{"formula": "GaS", "sg": "R-3m, rhombohedral", "measured": "GaS (P63/mmc): standard entropy = 57.1 J/(mol K) (298 K, low-temperature calorimetry)", "xc": "r2SCAN+rVV10", "phonon entropy S_ph(50 K) [J/(mol K)]": 5.6, "phonon entropy S_ph(100 K) [J/(mol K)]": 17.6, "phonon entropy S_ph(200 K) [J/(mol K)]": 40.0, "phonon entropy S_ph(298 K) [J/(mol K)]": 57.0, "phonon entropy S_ph(600 K) [J/(mol K)]": 89.8, "phonon entropy S_ph(1000 K) [J/(mol K)]": 114.8}
{"formula": "Ca3MnO4", "sg": "C2/m, monoclinic", "xc": "r2SCAN+U", "phonon entropy S_ph(50 K) [J/(mol K)]": 5.6, "phonon entropy S_ph(100 K) [J/(mol K)]": 33.6, "phonon entropy S_ph(200 K) [J/(mol K)]": 106.4, "phonon entropy S_ph(298 K) [J/(mol K)]": 168.8, "phonon entropy S_ph(600 K) [J/(mol K)]": 295.2, "phonon entropy S_ph(1000 K) [J/(mol K)]": 394.4}
{"formula": "SrRu4Sb12", "sg": "Im-3", "xc": "DFT-r2SCAN", "phonon entropy S_ph(50 K) [J/(mol K)]": 75, "phonon entropy S_ph(100 K) [J/(mol K)]": 236, "phonon entropy S_ph(200 K) [J/(mol K)]": 481, "phonon entropy S_ph(298 K) [J/(mol K)]": 641, "phonon entropy S_ph(600 K) [J/(mol K)]": 932, "phonon entropy S_ph(1000 K) [J/(mol K)]": 1146}
{"formula": "Sn5Se6", "sg": "C2/m, monoclinic", "xc": "r2SCAN+rVV10", "phonon entropy S_ph(50 K) [J/(mol K)]": 94, "phonon entropy S_ph(100 K) [J/(mol K)]": 230, "phonon entropy S_ph(200 K) [J/(mol K)]": 404, "phonon entropy S_ph(298 K) [J/(mol K)]": 510, "phonon entropy S_ph(600 K) [J/(mol K)]": 700, "phonon entropy S_ph(1000 K) [J/(mol K)]": 839}
{"formula": "La6RhO12", "sg": "R-3, rhombohedral", "xc": "DFT-r2SCAN", "phonon entropy S_ph(50 K) [J/(mol K)]": 36, "phonon entropy S_ph(100 K) [J/(mol K)]": 127, "phonon entropy S_ph(200 K) [J/(mol K)]": 314, "phonon entropy S_ph(298 K) [J/(mol K)]": 460, "phonon entropy S_ph(600 K) [J/(mol K)]": 762, "phonon entropy S_ph(1000 K) [J/(mol K)]": 998}
{"formula": "LiBeBO3", "sg": "P-1, triclinic", "xc": "DFT-r2SCAN", "phonon entropy S_ph(50 K) [J/(mol K)]": 1.8, "phonon entropy S_ph(100 K) [J/(mol K)]": 9.6, "phonon entropy S_ph(200 K) [J/(mol K)]": 35.4, "phonon entropy S_ph(298 K) [J/(mol K)]": 63.6, "phonon entropy S_ph(600 K) [J/(mol K)]": 136.8, "phonon entropy S_ph(1000 K) [J/(mol K)]": 204.0}
{"formula": "Mg3In", "sg": "P63/mmc, hexagonal", "xc": "DFT-r2SCAN", "phonon entropy S_ph(50 K) [J/(mol K)]": 15.2, "phonon entropy S_ph(100 K) [J/(mol K)]": 49.2, "phonon entropy S_ph(200 K) [J/(mol K)]": 104.0, "phonon entropy S_ph(298 K) [J/(mol K)]": 140.8, "phonon entropy S_ph(600 K) [J/(mol K)]": 208.4, "phonon entropy S_ph(1000 K) [J/(mol K)]": 258.8}
{"formula": "Rb2AgHg2Cl8", "sg": "C2/m", "xc": "r2SCAN+rVV10", "phonon entropy S_ph(50 K) [J/(mol K)]": 122, "phonon entropy S_ph(100 K) [J/(mol K)]": 264, "phonon entropy S_ph(200 K) [J/(mol K)]": 454, "phonon entropy S_ph(298 K) [J/(mol K)]": 575, "phonon entropy S_ph(600 K) [J/(mol K)]": 796, "phonon entropy S_ph(1000 K) [J/(mol K)]": 961}
{"formula": "Ag3Bi3SnS8", "sg": "R-3m, rhombohedral", "xc": "DFT-r2SCAN", "phonon entropy S_ph(50 K) [J/(mol K)]": 108, "phonon entropy S_ph(100 K) [J/(mol K)]": 253, "phonon entropy S_ph(200 K) [J/(mol K)]": 465, "phonon entropy S_ph(298 K) [J/(mol K)]": 604, "phonon entropy S_ph(600 K) [J/(mol K)]": 858, "phonon entropy S_ph(1000 K) [J/(mol K)]": 1048}
{"formula": "Sr3BiP", "sg": "Pnma, orthorhombic", "xc": "r2SCAN+rVV10", "phonon entropy S_ph(50 K) [J/(mol K)]": 44.5, "phonon entropy S_ph(100 K) [J/(mol K)]": 100.0, "phonon entropy S_ph(200 K) [J/(mol K)]": 174.5, "phonon entropy S_ph(298 K) [J/(mol K)]": 221.5, "phonon entropy S_ph(600 K) [J/(mol K)]": 307.0, "phonon entropy S_ph(1000 K) [J/(mol K)]": 370.5}
{"formula": "CoPt3O6", "sg": "Cmmm, orthorhombic", "xc": "r2SCAN+U", "phonon entropy S_ph(50 K) [J/(mol K)]": 11, "phonon entropy S_ph(100 K) [J/(mol K)]": 44, "phonon entropy S_ph(200 K) [J/(mol K)]": 116, "phonon entropy S_ph(298 K) [J/(mol K)]": 180, "phonon entropy S_ph(600 K) [J/(mol K)]": 325, "phonon entropy S_ph(1000 K) [J/(mol K)]": 445}
{"formula": "InAl3(BO3)4", "sg": "R32", "xc": "DFT-r2SCAN", "phonon entropy S_ph(50 K) [J/(mol K)]": 6, "phonon entropy S_ph(100 K) [J/(mol K)]": 36, "phonon entropy S_ph(200 K) [J/(mol K)]": 130, "phonon entropy S_ph(298 K) [J/(mol K)]": 228, "phonon entropy S_ph(600 K) [J/(mol K)]": 476, "phonon entropy S_ph(1000 K) [J/(mol K)]": 700}
{"formula": "MnSnF6", "sg": "R-3", "xc": "r2SCAN+U", "phonon entropy S_ph(50 K) [J/(mol K)]": 20.0, "phonon entropy S_ph(100 K) [J/(mol K)]": 64.0, "phonon entropy S_ph(200 K) [J/(mol K)]": 145.6, "phonon entropy S_ph(298 K) [J/(mol K)]": 208.0, "phonon entropy S_ph(600 K) [J/(mol K)]": 334.4, "phonon entropy S_ph(1000 K) [J/(mol K)]": 433.6}
{"formula": "Ba3Rh2MoO9", "sg": "P63/mmc, hexagonal", "xc": "DFT-r2SCAN", "phonon entropy S_ph(50 K) [J/(mol K)]": 30, "phonon entropy S_ph(100 K) [J/(mol K)]": 98, "phonon entropy S_ph(200 K) [J/(mol K)]": 230, "phonon entropy S_ph(298 K) [J/(mol K)]": 339, "phonon entropy S_ph(600 K) [J/(mol K)]": 568, "phonon entropy S_ph(1000 K) [J/(mol K)]": 752}
{"formula": "inverse Heusler Fe2CoGe", "xc": "DFT-r2SCAN", "phonon entropy S_ph(50 K) [J/(mol K)]": 5.2, "phonon entropy S_ph(100 K) [J/(mol K)]": 27.2, "phonon entropy S_ph(200 K) [J/(mol K)]": 74.4, "phonon entropy S_ph(298 K) [J/(mol K)]": 109.2, "phonon entropy S_ph(600 K) [J/(mol K)]": 175.6, "phonon entropy S_ph(1000 K) [J/(mol K)]": 226.0}
{"formula": "ScSeS", "sg": "P-1", "xc": "DFT-r2SCAN", "phonon entropy S_ph(50 K) [J/(mol K)]": 9.3, "phonon entropy S_ph(100 K) [J/(mol K)]": 30.6, "phonon entropy S_ph(200 K) [J/(mol K)]": 68.1, "phonon entropy S_ph(298 K) [J/(mol K)]": 94.5, "phonon entropy S_ph(600 K) [J/(mol K)]": 144.6, "phonon entropy S_ph(1000 K) [J/(mol K)]": 182.4}